DFT results

G0W0@r2SCAN gives Cs2BiHgI6 (space group Fm-3m) a G0W0/r2SCAN relative band narrowing at E_F of -5 %, a G0W0 occupied bandwidth (r2SCAN starting point) of 5.98 eV and a quasiparticle residue Z_F at the Fermi surface in G₀W₀ starting from r2SCAN of 0.685.
r2SCAN meta-GGA gives Mn3Ni12Sn (space group P4/mmm) a ⟨q_Bader⟩(Mn) of 0.68 e, a ⟨q_Bader⟩(Ni) of -0.22 e and a ⟨q_Bader⟩(Sn) of 0.56 e.
r2SCAN+U gives LiLa2Fe2Po2O12 (space group P3) a density of states effective mass for electrons of 1.4 m0, an effective DOS N_c (T = 300 K) of 4.4e+19 per cm³, a gap to the next-higher conduction band in the same spin channel of 1.26 eV, an E_CBM(opposite spin) − E_CBM of 0.17 eV, a hole mass of 40 m0 and a density of states effective mass of holes of 18 m0.
r2SCAN meta-GGA gives Ca3NiPd6Pt2 (space group R-3m) a V_zz at the Pd nucleus of -7.07 ×10²¹ V/m², a (V_xx − V_yy)/V_zz at the Pd site of 0.54, a magnitude of e²qQ/h at the Pd site of 113 MHz and a highest zero-field quadrupole resonance frequency of the Pd nuclei of 32.2 MHz.
r2SCAN with spin–orbit coupling gives hole carriers in YMgInS4 (space group Imma) (remark: The undoped crystal's own electrons and holes change the coefficient by 10 μV/K or more up to 10¹⁸ per cm³ at 900 K, and the second set's often at heavier doping and lower temperature too. Those values hang on the gap, and on giving electrons and holes the same relaxation time. r2SCAN usually makes a gap too narrow. HSE06 gives these bands a gap of 1.69 eV) a thermoelectric power at 900 K and a carrier density of 1e+18 cm⁻³ of 737 uV/K, a thermoelectric power at 900 K and a carrier density of 1e+19 cm⁻³ of 557 uV/K, a thermoelectric power at 900 K and a carrier density of 1e+20 cm⁻³ of 361 uV/K and a thermoelectric power at 900 K and a carrier density of 1e+21 cm⁻³ of 174 uV/K.
r2SCAN meta-GGA gives Ba2PdAgAl6 (space group R-3m) a magnitude of e²qQ/h at the Pd site of 3.83 MHz, a highest zero-field quadrupole resonance frequency of the Pd nuclei of 1.15 MHz, a V_zz at the Ag nucleus of -0.46 ×10²¹ V/m², a (V_xx − V_yy)/V_zz at the Ag site of 0.00, a V_zz at the Al nucleus of -2.50 ×10²¹ V/m² and a (V_xx − V_yy)/V_zz at the Al site of 0.54.
r2SCAN shifted to the HSE06 gap predicts that Ca2CmNbO6 (space group Pc) has a photon energy hν at the 1 per micron onset of direct absorption of 5.13 eV, a computed absorption onset energy minus bandgap of 0.20 eV, a photon energy hν at the 10 per micron onset of direct absorption of 5.31 eV, a direct-transition absorption coefficient α(589 nm) of 0.00 per μm and a limiting efficiency of a 0.5-micrometre-thick solar cell based on the direct absorption spectrum of 0.0 %.
r2SCAN+rVV10 gives RbBaUS4 (space group I4mm) a minimum U–S interatomic distance of 2.53 angstrom, a minimum Ba–S interatomic distance of 3.13 angstrom and a minimum Rb–S interatomic distance of 3.17 angstrom.
r2SCAN meta-GGA predicts that ordered LiTa0.75Nb0.25O3 (space group R3) has a temperature derivative of the conduction band minimum energy at 300 K without thermal expansion of -0.44 meV/K, a zero-point shift ΔE_CBM excluding lattice expansion of -330 meV and a CBM renormalization at 300 K without thermal expansion of -406 meV.
r2SCAN meta-GGA gives the 155Gd nuclear gamma resonance (NGR) spectrum of Gd4RuCd (space group F-43m) a ⟨δ⟩ relative to the SmPd3 source of 0.08 mm/s.
r2SCAN+SOC gives the (100) surface plane of LaY4P5 (space group Immm) (8.0 Å film) a valence band maximum below the vacuum level of 3.77 eV.
AM05 gives La4Se3O4 (space group Amm2) (-1.6% biaxial strain in the (010) plane) a mean atomic volume of 20.1 Å³ per atom. Measurements on unstrained La4Se3O4 (Amm2) find a volume of 21.02 Å³/atom (298 K, diffraction).